We ran Boltzmann equation in r2SCAN on SrZn2O3 in Pmn21 (temperature: 300) and found that its κl,avg (300 K, phonon BTE, r2SCAN) is 6.26 W m-1 K-1, its lowest directional κL at room temperature (r2SCAN) is 5.40 W m-1 K-1, its κL,max/κL,min at room temperature (r2SCAN, BTE) is 1.44, its average frequency-normalised phonon linewidth at room temperature (Boltzmann transport, r2SCAN) is 2.80 % and its coherence fraction κC/(κP + κC) at room temperature from r2SCAN BTE calculations is 4.34 %.

When CaIn2P2 in P63/mmc, hexagonal is calculated with DFT-r2SCAN, the main component Vzz of the EFG tensor at Ca is 0.44 ×10²¹ V/m², the quadrupole asymmetry parameter for calcium is 0.00, the modulus of the calcium nuclear quadrupole coupling e²Qq/h is 0.434 MHz, the position of the highest-frequency peak in the calcium NQR spectrum is 0.093 MHz, the main component Vzz of the EFG tensor at In is -10.3 ×10²¹ V/m² and the quadrupole asymmetry parameter for indium is 0.00.

We ran r2SCAN+U on Cs2NaFeF6 in Fm-3m, cubic (evaluated at temperature T = 300 K) and found that its phonon frequency at which cumulative κ_lat reaches 50% of the total is 43 cm-1 and its phonon frequency at which cumulative κ_lat reaches 90% of the total is 90 cm-1.

We ran r2SCAN+rVV10 on Ti2PN in P63/mmc, hexagonal and found that its D_calc is 4.84 g/cm^3, its energy relative to the most stable decomposition products is 56 meV atom⁻¹, its cohesive energy is 6.17 eV per atom and its density of states at the Fermi energy is 0.20 per eV per atom.

We ran DFT-HSE06 on Be5Se2Te3 in I-4m2 and found that its lowest optical phonon frequency at Γ (imaginary shown as negative) is 71.99 cm-1.

We ran DFT-r2SCAN on Sr12Pd5In in Immm, orthorhombic and found that its Pd–Pd nearest-neighbor distance is 2.80 Å, its Sr–Pd nearest-neighbor distance is 3.03 Å and its Sr–In nearest-neighbor distance is 3.67 Å.

We ran DFT-r2SCAN on Hf2Ir3 in I4/mmm, tetragonal and found that its computed bandgap energy is 0.00 eV.

We ran PET-OMat-S+D3(BJ) (machine-learned potential) on NpI3 in P63/m, hexagonal (remark: not the ground state) and found that its V/N is 36.1 A^3/atom.

We ran DFT-r2SCAN on D022-MgAl3 in I4/mmm, tetragonal and found that its CIELAB lightness L* is 94, its color coordinate a* is -1, its b* (CIELAB color) is -1 and its chroma in the CIE L*a*b* colour space is 2.

We ran MACE-MPA-0 (machine-learned potential) on Mn6Bi2P in P-62m, hexagonal and found that its elastic tensor component C44 is 54.89 GPa, its isotropic Poisson ratio (VRH) is 0.251, its isotropic aggregate VP is 3.889 km/s, its transverse acoustic velocity vT in polycrystalline form is 2.242 km/s and its Debye temperature derived from elastic moduli is 295.7 K.

When ordered W0.5Mo0.5Pt in P4/mmm, tetragonal is calculated with DFT-PBEsol, the lowest optical phonon frequency at Γ (imaginary shown as negative) is 91.84 cm-1, the e-ph resistivity at room temperature (I ∥ ab) is 25.53 uOhm cm, the phonon-limited resistivity along the c axis at room temperature is 20.67 uOhm cm, the electron-phonon coupling constant λ is 0.468 and the electron mean free path at room temperature is 5.204 nm.

When W substituting for Hf adjacent to La substituting for Hf in ordered Hf0.5Zr0.5O2 in Pc, monoclinic (ordered alloy structure) is calculated with DFT-HSE06 (remark: some electrons of La_Hf–W_Hf(-4) may be the host's own), the (4−/2−) defect level above the top of the valence band is 5.02 eV and the (4−/2−) defect level below the bottom of the conduction band is 0.56 eV.

When LuInO3 in Pnma, orthorhombic is calculated with DFT-r2SCAN, the In–O nearest-neighbor distance is 2.12 Å and the Lu–O nearest-neighbor distance is 2.17 Å.

When BaAuGa in P213, cubic is calculated with PBEsol with spin–orbit coupling, the resistivity ρ at 300 K is 84.0 uOhm cm.

We ran r2SCAN+rVV10 on Rh2Se2BrCl in Cm and found that its V/N is 21.7 A^3/atom.

We ran r2SCAN+rVV10 on RuO3 in P6322, hexagonal and found that its V/N is 10.4 A^3/atom.

We ran DFT-r2SCAN on Ti2AgGa in P4/mmm, tetragonal and found that its main component Vzz of the EFG tensor at Ga is -8.53 ×10²¹ V/m², its quadrupole asymmetry parameter for gallium is 0.03, its modulus of the gallium nuclear quadrupole coupling e²Qq/h is 35.3 MHz and its position of the highest-frequency peak in the gallium NQR spectrum is 17.6 MHz.

We ran r2SCAN with spin–orbit coupling on p-type carriers in ErAgS2 in I41md, tetragonal and found that its Seebeck coefficient (1e+18 cm⁻³ doping, 900 K) is 696 uV/K, its Seebeck coefficient (1e+19 cm⁻³ doping, 900 K) is 499 uV/K, its Seebeck coefficient (1e+20 cm⁻³ doping, 900 K) is 301 uV/K and its Seebeck coefficient (1e+21 cm⁻³ doping, 900 K) is 111 uV/K.

When holes in brannerite-type MgV2O6 in C2/m is calculated with r2SCAN with spin–orbit coupling, the Seebeck coefficient (1e+18 cm⁻³ doping, 300 K) is 722 uV/K, the Seebeck coefficient (1e+19 cm⁻³ doping, 300 K) is 524 uV/K, the Seebeck coefficient (1e+20 cm⁻³ doping, 300 K) is 327 uV/K and the Seebeck coefficient (1e+21 cm⁻³ doping, 300 K) is 138 uV/K.

When Ag2Sc2HfS6 in P-31m, trigonal is calculated with DFT-r2SCAN, the mean atoms-in-molecules (AIM) basin volume for Ag is 18.6 Å³, the mean atoms-in-molecules (AIM) basin volume for Sc is 9.8 Å³, the mean atoms-in-molecules (AIM) basin volume for Hf is 12.3 Å³ and the mean atoms-in-molecules (AIM) basin volume for S is 26.1 Å³.

When orthorhombic SrPbO3 is calculated with DFT-PBEsol, the computed lowest direct bandgap is 0.89 eV. When it is measured, the band gap is 1.76 eV (optical).

We ran DFT-r2SCAN on Au2CuAl in C2/m, monoclinic and found that its CIELAB lightness L* is 81, its color coordinate a* is 4, its b* (CIELAB color) is 4 and its chroma in the CIE L*a*b* colour space is 5.

When PNO2Cl6 in C2/m, monoclinic is calculated with HSE06+D3(BJ), the computed bandgap energy is 2.27 eV.

When K2NaSnF8 in P2/m, monoclinic is calculated with DFT-r2SCAN, the E above hull is 63 meV atom⁻¹, the cohesive energy is 3.77 eV per atom, the D_calc is 3.03 g/cm^3 and the ΔHf (incl. SOC) is -2.679 eV per atom.

When Pu2H3Cl in P-3m1, trigonal is calculated with DFT-r2SCAN, the mean atoms-in-molecules (AIM) basin volume for Pu is 21.3 Å³, the mean atoms-in-molecules (AIM) basin volume for H is 7.2 Å³ and the mean atoms-in-molecules (AIM) basin volume for Cl is 24.3 Å³.

When CuMnHfSe4 in Imma, orthorhombic is calculated with DFT-r2SCAN, the V/N is 22.2 A^3/atom.

We ran DFT-HSE06 on SnPb2O6 in C2/m, monoclinic and found that its V/N is 13.9 A^3/atom.

When LaCrO4(OH) in P21/c, monoclinic is calculated with DFT-r2SCAN, the G is 25.8 GPa, the elastic modulus is 69.4 GPa, the negative ratio of transverse to axial strain is 0.34, the D_calc is 4.31 g/cm^3, the bulk modulus of elasticity is 73.7 GPa and the universal anisotropy is 1.8.

When the (010) Dy2Cu(SO4)2(TeO3)2 surface in P-1, triclinic (terminated by O over O and Te, from the bulk band edges) is calculated with DFT-HSE06 (remark: 4f levels left out), the E_vac − E_CBM is 4.01 eV.

We ran DFT-r2SCAN on Pd8PtSb2 in Immm, orthorhombic and found that its ratio of absorption cross-section to particle volume for a small sphere suspended in water at wavelengths of 400 to 700 nm is 18 μm²/μm³ and its ratio of absorption cross-section to particle volume for a small sphere suspended in water at wavelengths of 700 to 1350 nm is 4.4 μm²/μm³.

When Sr2Ca2Ni3C5 in C2/m is calculated with DFT-r2SCAN, the average Bader charge of Sr is 1.43 e, the average Bader charge of Ca is 1.43 e, the average Bader charge of Ni is -0.21 e and the average Bader charge of C is -1.02 e.

We ran DFT-HSE06 on Na3Tl3MnCl8 in R-3m, rhombohedral and found that its max abs(m) in Mn atomic spheres is 4.53 Bohr magnetons.